First-principles data

| Crystal | Symmetry | Case | experimental value | Theory | Remark | Result |
|---|---|---|---|---|---|---|
| orthorhombic ordered Mg0.5Zn0.5S0.5Se0.5 | Pmm2 | (010) in-plane biaxial strain of +1.6% | - | PBEsol | - | hole mass (harmonic mean over directions) 0.386 m_e; shear modulus (Hill average) 22.01 GPa; Young's modulus (Hill average) 58.46 GPa; energy relative to the unstrained cell 3.119 meV/atom; mean in-plane stress, positive in tension 1.606 GPa |
| InP | - | - | hole mass 0.6 m_e (300 K), shear modulus 33 GPa, Young's modulus 89 GPa, C11 101.1 GPa, C12 56.1 GPa | PBEsol | - | hole mass (harmonic mean over directions) 0.110 m_e; shear modulus (Hill average) 32.04 GPa; Young's modulus (Hill average) 82.83 GPa; elastic constant C11 94.42 GPa; elastic constant C12 52.70 GPa |
| cubic K3Bi | Fm-3m | 1 GPa | - | LDA (VWN) | doubtful: the gap is so narrow that the bands may be inverted | hole mass (harmonic mean over directions) 0.157 m_e |
| cubic ordered Mg0.75Zn0.25O | Pm-3m | (001) in-plane biaxial strain of -1% | - | LDA (VWN) | doubtful | hole mass (harmonic mean over directions) 0.883 m_e |